compound	symmetry	system	measured	method	remark	result
Sc2MoO6	P321	-	-	G₀W₀@r2SCAN	-	offset of the lowest direct bandgap above the fundamental bandgap in one-shot GW before excitonic corrections 0.12 eV
La₂W₂O₉	No. 2	-	-	r2SCAN + SOC	-	valence-band spin-splitting energy 0.00 meV; valence-band spin-splitting strength αv 0.00 eV Å; conduction-band spin splitting 0.00 meV; k-linear conduction-band spin-splitting coefficient 0.00 eV Å
C₂H₄AgN₅O₅	No. 9	-	-	r2SCAN and r2SCAN+rVV10	-	largest linear electro-optic coefficient 5.27 pm/V; maximum electro-optic figure of merit n³r 28.5 pm/V; maximum electro-optic figure of merit n³r/ε (ε along the field) 4.95 pm/V
PbV2Cl6	P-31m	-	-	r2SCAN+U+rVV10	-	me* (DOS) 4.5 m_0; effective density of states in the conduction band at 300 K 2.4e+20 cm⁻³; energy separation to the next conduction band of the same spin 0.00 eV; effective hole mass 3.9 m_0; hole DOS mass mdh 5.6 m_0; valence band effective density of states Nv at 300 K 3.4e+20 cm⁻³
Ba₂BiInS₅	No. 36	nitrogen-on-sulfur substitution, under growth conditions most conducive to the defect, on the 4a site at (0, 0.04, 0.63)	-	r2SCAN+rVV10 with HSE06 band edges	further charges may be stable	defect formation energy ΔHD,q (q = 0, EF = EV) 3.60 eV; defect formation energy ΔHD,q (q = -1, EF = EV) 4.18 eV
MgIn₂SnO₆	No. 146	-	-	r2SCAN shifted to the HSE06 gap	-	n(0) 1.93; high-frequency relative permittivity 3.74; index of refraction n for 589 nm light 1.98; optical birefringence (λ → ∞) 0.042; birefringence at a wavelength of 589 nm 0.044; Abbe number 29
MgAu4P2	P42/mnm	-	-	r²SCAN	-	DOS near EF (about ±0.4 eV) 0.150 states/eV per atom
ZrPd₂Pt₅	No. 69	-	-	r²SCAN	-	Im ε_inter at ħω = 3 eV 12; Im ε_inter at ħω = 5 eV 7.7
IrGa	No. 62	-	-	WC	-	DOS near EF (about ±0.4 eV) 0.625 states/eV per atom
Sr(BF₄)₃	No. 176	-	-	r²SCAN	-	plasma frequency ωp 0.13 eV; r.m.s. Fermi speed 0.09 ×10⁵ m/s; resistivity–mean free path product (ρλ) 291 ×10⁻¹⁶ Ω m²; minimum plasma frequency 0.10 eV; maximum plasma energy ħω_p 0.15 eV; ρ × λ (best axis) 246 ×10⁻¹⁶ Ω m²
Sc2BC2	I4/mmm	+1.5% biaxial strain in the (001) plane, other dimensions held	-	MACE-MPA-0 (machine-learned potential)	-	strain energy 6.130 meV per atom; average in-plane stress (tensile positive) 5.375 GPa
V3CSb	Cmcm	-	-	r²SCAN	-	largest atom-resolved magnetic moment 0.73 μB; magnetisation μ0M 0.00 T; spin polarization ratio at the Fermi energy (absolute value) 0.00 %; lowest energy among non-FM spin configurations, referenced to FM -9 meV per magnetic atom
TaWMo₂Co₁₂	No. 187	biaxial ε∥ = +1%, (0001) plane	-	r²SCAN	-	net magnetic moment μ 0.3 Bohr magnetons per atom
YCrO₄	No. 14	-	-	r2SCAN+U shifted to the HSE06 gap	-	nb(589 nm) 2.23; n(589 nm, E ⊥ ab) 2.26; RI at 589 nm (along a) 2.40
LaWN₃	No. 99	-	-	r²SCAN	-	Im ε_inter at ħω = 0.5 eV 3.1; Im ε_inter at ħω = 0.75 eV 3.9; Im ε_inter at ħω = 1 eV 4.7; Im ε_inter at ħω = 1.25 eV 4.7; Im ε_inter at ħω = 1.5 eV 3.8; Im ε_inter at ħω = 2 eV 2.8
Cs₅Pt₄In	No. 82	-	-	r²SCAN	-	formation energy 0.0 eV per atom
Mn3Ta2Se8	Pbam	-	-	r²SCAN	metallic, and in good metals electrons carry most of the heat	ratio of bulk to shear moduli (K/G) 1.31; P-wave velocity VP 2.81 km/s; transverse elastic wave velocity vt 1.73 km/s; vm 1.91 km/s; characteristic Debye temperature Θ 199 K; minimum lattice thermal conductivity 0.43 W/mK
Rb3RhH6	Fm-3m	(110) surface, 6.1 Å film	-	r2SCAN+rVV10	-	surface electron affinity 1.0 eV
WPt₂	No. 139	-	-	r²SCAN	-	occupation n_5d per W atom 4.9; centre of gravity of the occupied W 5d states with respect to the Fermi energy -3.55 eV; occupation n_5d per Pt atom 8.9; centre of gravity of the occupied Pt 5d states with respect to the Fermi energy -4.14 eV
Rh₃Ga	No. 225	-	-	WC	doubtful	V/N 14 Å^3/atom
Ta₂MoAlN₂	No. 129	-	-	GGA-PBEsol	-	DOS near EF (about ±0.4 eV) 0.313 states/eV per atom; shear modulus (VRH average) 150.8 GPa; Young's modulus (Voigt–Reuss–Hill average) 376.7 GPa; elastic stiffness coefficient c11 488.6 GPa; elastic stiffness coefficient c12 219.6 GPa; elastic stiffness coefficient c13 153.0 GPa
hexagonal Mn₅Si₃	-	-	-	r²SCAN	-	magnetisation μ0M 1.62 T; spin polarization P at the Fermi energy -8 %
SrMgSnSe₄	No. 43	-	-	HSEsol	-	computed direct band gap 2.83 eV
ScRh4CuGa2	P4/mmm	-	-	r²SCAN	-	bulk modulus B0 197 GPa
FeIn₂S₄	No. 121	-	-	r2SCAN+rVV10	-	occupation n_3d per Fe atom 6.3; mean energy of the filled iron 3d states measured from the valence band edge -3.10 eV; occupation n_5s per In atom 1.0; mean energy of the filled indium 5s states measured from the valence band edge -7.24 eV; occupation n_5p per In atom 1.5; occupation n_3p per S atom 4.7
FeCo₂Ni₂	No. 139	-	-	r²SCAN	-	computed electronic band gap 0.0 eV
Ca₆Sn₂NF	No. 225	electron transport	-	HSE06 + SOC	-	thermoelectric power at 600 K and a carrier density of 1e+18 cm⁻³ -434 uV/K; thermoelectric power at 600 K and a carrier density of 1e+19 cm⁻³ -258 uV/K; thermoelectric power at 600 K and a carrier density of 1e+20 cm⁻³ -106 uV/K
ordered HgSe₀.₄Te₀.₆	No. 160	-	-	PET-MAD-S 1.6 (machine-learned potential)	without LO-TO splitting	highest phonon wavenumber at q = 0 (without LO–TO splitting) 168 cm-1
BaPt₃	No. 166	-4.5% strain applied along the [11-20] axis	-	HSE12	-	lowest ω_opt(Γ) (< 0 if imaginary) 27.83 cm-1
Ba3Pd4In2	C2/m	-	-	r²SCAN	-	V/N 27 Å^3/atom
BaGaF5	P212121	-	-	r²SCAN	-	ρ 5.14 g/cm³; energy relative to competing phases -77 meV per atom; cohesive energy per atom 4.85 eV per atom
TiS₂	No. 164	-	formation enthalpy -407 kJ/mol (powder, thermochemical tables of Kubaschewski et al.)	HSE06+D3	-	formation energy -1.5 eV per atom